Formula; Method; m_spin(Mn) [μB]; measured
hexagonal Mn3Ge; PBE0; 4.28; ordered moment 2.4 μB (D0_19, for Mn, 77 K, composition Mn3.4Ge)
orthorhombic bixbyite Mn2O3; r²SCAN+rVV10; 3.31; ordered moment 3.3 μB (for Mn, 2 K, neutron powder diffraction)
2-MnP4; OFR2; 0.00; -